r2SCAN shifted to the HSE06 gap run on AmTa2O7 in C2/m finished: refractive index at 589 nm at 48° to the c axis = 2.39, index of refraction at 41° to the a-axis for a wavelength of 589 nm = 2.70, refractive index n along [010] at λ = 589 nm = 2.93
r2SCAN+rVV10 run on lithium pyrosilicate (Li6Si2O7) in P-42_1m, No. 113 finished: shear modulus = 62 GPa, E-modulus = 151 GPa
r2SCANh run on PbSn5Te6 in C2/m, No. 12 finished: calculated band gap Eg = 0.59 eV
r2SCAN+rVV10 run on (NO)F·3HF in Cc, No. 9 finished: net spin moment = 0.00 μ_B/atom
r2SCAN+rVV10 run on K6OTe2 in P-3m1, No. 164 finished: m* of holes parallel to the (001) plane = 6.8 m₀, hole effective mass along c = 5.7 m₀
MS0 run on Nb3IrPt2 in P4/mmm finished: ΔEf = -0.73 eV per atom
r2SCAN run on Nb14RhGa in Cmmm, No. 65 finished: plasma frequency = 4.52 eV, Fermi-surface rms average of vF = 3.95 ×10⁵ m/s, bulk resistivity × electron mean free path = 10.3 ×10⁻¹⁶ Ω m², minimum plasma energy ħω_p = 3.69 eV, maximum plasma frequency = 5.58 eV, resistivity scaling figure of merit ρλ for the best axis = 6.90 ×10⁻¹⁶ Ω m²
r2SCAN+U run on LiBaVF6 in C2, No. 5 finished: V/N = 14.8 Å³/atom
r2SCAN run on Sr4Zr3TiO12 in P-1, No. 2 finished: shear modulus = 90.3 GPa, E-modulus = 229 GPa, transverse contraction ratio = 0.27, D_calc = 5.35 g cm⁻³, bulk modulus B = 165 GPa, AU = 0.03
r2SCAN run on LaRh4As3 in P4/mmm, No. 123 finished: reflectivity (450 nm) = 49 %, reflectivity (550 nm) = 51 %, reflectivity (633 nm) = 57 %, reflectivity (650 nm) = 59 %
PBE run on FeGa3 in P42/mnm finished: unit cell dimension a = 6.268 Å, cell length c = 6.577 Å; vs measured: a = 6.267, c = 6.56 Å (tetragonal, powder XRD)
r2SCAN+rVV10 run on ScN(100) [Fm-3m] grown on CuAlS2(101) [I-42d] finished: W_sep = 0.84 J/m2, shortest interatomic distance across the interface = 1.93 Å, interfacial dipole energy = -1.11 eV
r2SCAN run on Ta4CoSi in I422, No. 97, +1.6% uniaxial strain along [110] finished: V/N = 15.8 Å³/atom
r2SCAN run on ZrMoGeC in P-6m2, No. 187 finished: Allen-Dynes logarithmic average frequency ωln calculated with the r2SCAN functional = 19.7 meV, defect-free London length λL with the r2SCAN functional = 64 nm, ξ0 (clean limit, r2SCAN) = 172 nm, superconducting gap variation over the Fermi surface (r2SCAN) = 67 %, λep⟨(ħω)²⟩ with the r²SCAN functional = 518 meV²
r2SCAN run on Ti8PdSi2Sb4 in I-42m, No. 121 finished: unsigned quadrupole coupling constant (QCC) of Sb = 84.3 MHz, highest NQR transition frequency for Sb = 22.7 MHz
r2SCAN run on CsLaCdO3 in P21/m finished: hole mass 15° off the bc-plane normal = 2.8 m₀, hole effective mass along the b axis = 7.2 m₀, hole band mass in a direction inclined at 15° to [001] = 13 m₀